Computed values

When N2SeS2O2 (space group C2/c, #15) (at 2 GPa) is calculated with optB86b-vdW, the calculated lowest direct band-gap energy E_dir is 1.305 eV.
When SnSi3 (space group P3m1, #156) (-3% uniaxial strain along [0001], other dimensions held) is calculated with TASK, the calculated lowest direct band-gap energy E_dir is 0.626 eV.
In experiments on unstrained AlN (2H, P63mc), the band gap is 6.2 eV (direct). When wurtzite aluminium nitride (space group P63mc, #186) (+2% uniaxial strain along [0001], other dimensions held) is calculated with DFT-HSE06, the calculated lowest direct band-gap energy E_dir is 5.516 eV.
We ran r²SCAN+SOC on LiSi2P3 (space group Imm2, #44) and found that its calculated lowest direct band-gap energy E_dir is 0.359 eV.
When the (010) facet of Mg2Cd3STe4 (space group Cm, #8) (4.5 Å film) is calculated with DFT-HSE06, the calculated lowest direct band-gap energy E_dir is 3.188 eV.
When In2Al2N3As (space group C2, #5) (on the lattice of In2Al2N3P) is calculated with DFT-HSE06, the calculated lowest direct band-gap energy E_dir is 0.968 eV.
In the lab, AlAs (F-43m) shows a smallest direct gap of 3.03 eV (zincblende, 300 K, excitonic gap, photoluminescence). When zinc-blende AlAs (space group F-43m) is calculated with evGW@r²SCAN, the calculated lowest direct band-gap energy E_dir is 3.437 eV.
When Hg3PI3 (space group Pm, #6) is calculated with LAK, the calculated lowest direct band-gap energy E_dir is 1.228 eV.
We ran DFT-r2SCAN on Al4NP3 (space group Amm2, #38) (remark: doubtful: the gap is so narrow that the bands may be crossed or inverted) and found that its calculated lowest direct band-gap energy E_dir is 0.109 eV.
When MgAl2Se4 (space group I422, #97) is calculated with PBE0, the calculated lowest direct band-gap energy E_dir is 2.197 eV.
We ran B3PW91 on Ca4H6BrCl (space group C2/m) and found that its calculated lowest direct band-gap energy E_dir is 3.204 eV.
Experiment gives NaSbTe2 (alloy, Fm-3m) a band gap of 0.47 eV. We ran PBEsol+D3(BJ) on NaSbTe2 (space group R3m, #160) and found that its calculated lowest direct band-gap energy E_dir is 1.018 eV.
We ran DD-RSH-CAM+SOC on Bi2SeO6 (space group Ccce, #68) and found that its calculated lowest direct band-gap energy E_dir is 3.861 eV.
In experiments on unstrained CuGaSe2 (chalcopyrite, I-42d), the band gap is 1.68 eV (300 K). When chalcopyrite CGSe (-0.8% biaxial strain in the (110) plane) is calculated with DFT-HSE06, the calculated lowest direct band-gap energy E_dir is 1.457 eV, the median energy of optical transitions is 5.943 eV, the strain energy per atom is 1.116 meV/atom and the average in-plane stress (tensile positive) is -1.121 GPa.
We ran DFT-HSE06 on Al4AsBi3 (space group Pmm2, #25) (on the lattice of Al4AsSb3) and found that its calculated lowest direct band-gap energy E_dir is 0.766 eV.
When GaBN2 (space group P-6m2, #187) (at 4 GPa) is calculated with QSGW, the calculated lowest direct band-gap energy E_dir is 4.018 eV.
We ran HSE06+D3 on a freestanding sheet of ZrTeS4 (space group P2/m, #10) (3 layers) and found that its calculated lowest direct band-gap energy E_dir is 1.700 eV.
When zirconium disulphide (space group P63mc, #186) (+3% uniaxial strain along [11-20], other dimensions held) is calculated with HSE06+D3, the calculated lowest direct band-gap energy E_dir is 2.379 eV, the strain energy per atom is 8.134 meV/atom and the uniaxial normal stress (compression negative) is 3.740 GPa.
When Ba4Cu2S5O (space group C2/m, #12) is calculated with DFT-HSE06, the calculated lowest direct band-gap energy E_dir is 0.794 eV.
When Rb2LaSbTe3S (space group Pm, #6) is calculated with DFT-HSE06, the calculated lowest direct band-gap energy E_dir is 2.192 eV.
When Ba2Ge2AsP3 (space group C2, #5) is calculated with M11, the calculated lowest direct band-gap energy E_dir is 5.173 eV.
We ran DFT-HSE06 on Pb2HgS2Cl2 (space group C2/m, #12) (+2% biaxial strain in the (001) plane) and found that its calculated lowest direct band-gap energy E_dir is 3.222 eV, its strain energy per atom is 3.590 meV/atom and its average in-plane stress (tensile positive) is 0.905 GPa.
We ran DFT-HSE06 on Ti4Ni4In2BiSb (space group I-4, #82) (-1% biaxial strain in the (001) plane) and found that its calculated lowest direct band-gap energy E_dir is 0.559 eV, its strain energy per atom is 2.803 meV/atom and its average in-plane stress (tensile positive) is -2.634 GPa.
We ran DFT-PBEsol on Ga3AlN3P (space group R3m) (+1% biaxial strain in the (0001) plane) and found that its calculated lowest direct band-gap energy E_dir is 0.285 eV.